Calculated properties

Crystal, Space group, System, experiment, Theory, Remark, Result
La2NiAu2, C2/m, "(010) surface, 8.0 Å film", -, TASK, -, density of states within about 0.2 eV of the Fermi level 0.549 states/eV per atom
FeSb2, I4/mcm, (100) surface, -, r2SCAN, -, surface energy 0.13 J/m²
Sc2Ga3, "Fdd2, #43", -, -, r2SCAN, -, elastic constant (C11) 167 GPa; elastic constant (C12) 52.0 GPa; elastic constant (C13) 44.2 GPa; elastic constant (C22) 156 GPa; elastic constant (C23) 60.5 GPa; elastic constant (C33) 163 GPa
orthorhombic KNbO3, -, -, "formation enthalpy -1336 kJ/mol, or -2.769 eV/atom (orthorhombic perovskite, powder, 298 K, oxide melt solution calorimetry with thermochemical cycle)", r2SCAN, -, formation energy -2.78 eV per atom
Mn3Ir5, Cmmm, -, -, "Meep, on r²SCAN", -, wire-grid extinction ratio at 365 nm 37.2 dB; wire-grid transmittance at 365 nm 72 %
Li8NbO6, P-1, -, -, r2SCAN, -, elastic constant (C44) 90.2 GPa; elastic constant (C55) 65.5 GPa; elastic constant (C66) 65.2 GPa; elastic constant (C14) -5.5 GPa; elastic constant (C15) 14.4 GPa; elastic constant (C16) 0.0 GPa
m-ZrO2, -, "C on the O site (C_O), at (0.43, 0.17, 0.66) on a 4e lattice site", -, HSE06, further charges may be stable, zero phonon line (electron capture at charge +4) 2.74 eV; relaxation energy (electron capture at charge +4) 1.15 eV; mean phonon energy (electron capture at charge +4) 90 meV; lower bound on the Huang Rhys factor (electron capture at charge +4) 12.8; classical barrier to nonradiative capture (electron capture at charge +4) 0.55 eV; emission peak if radiative (electron capture at charge +4) 1.59 eV
La2Pd2PAsO2, "P4mm, #99", -, -, PBEsol, -, lowest optical phonon at the zone centre (negative if imaginary) 61.45 cm⁻¹
Zr3GeO8, "I-42m, #121", "Ni on the Zr site (Ni_Zr), crystallographic site 4d, (x, y, z) = (0, 0.5, 0.25)", -, HSE06, further charges may be stable, emission width at 300 K (electron capture at charge -1) 0.72 eV
TaVP, P-62m, -, -, r2SCAN, -, nearest neighbours (V–P) 2.35 Å; nearest neighbours (Ta–P) 2.59 Å
Mg4IrSn, P-1, -, -, r2SCAN, -, volume 22.0 Å³ per atom
PbMgMnCl6, "P-31c, #163", -, -, r²SCAN+U+rVV10, -, net magnetic moment 0.00 μB per atom
LaY3Se4, P63/mmc, -, -, r²SCAN+rVV10, -, absorption of a small sphere in water (400 to 700 nm) 45 μm²/μm³; absorption of a small sphere in water (700 to 1350 nm) 7.2 μm²/μm³
(100)-oriented orthorhombic KCdF3 surface, "Pnma, #62", "top layer 2 F, then K, from the bulk band edges", -, r2SCAN, -, surface electron affinity 3.64 eV
Ti2AgZnGa2, "P-6m2, #187", 12 GPa, -, HSE06, -, density of states within about 0.2 eV of the Fermi level 0.361 states/eV per atom
C-type Er2Si2O7, -, temperature: 300 K, -, r2SCAN, -, lattice thermal conductivity within one 100 nm grain (a) 6.7 W/(m K); lattice thermal conductivity within one 100 nm grain (b) 3.5 W/(m K); lattice thermal conductivity within one 100 nm grain (c) 4.9 W/(m K)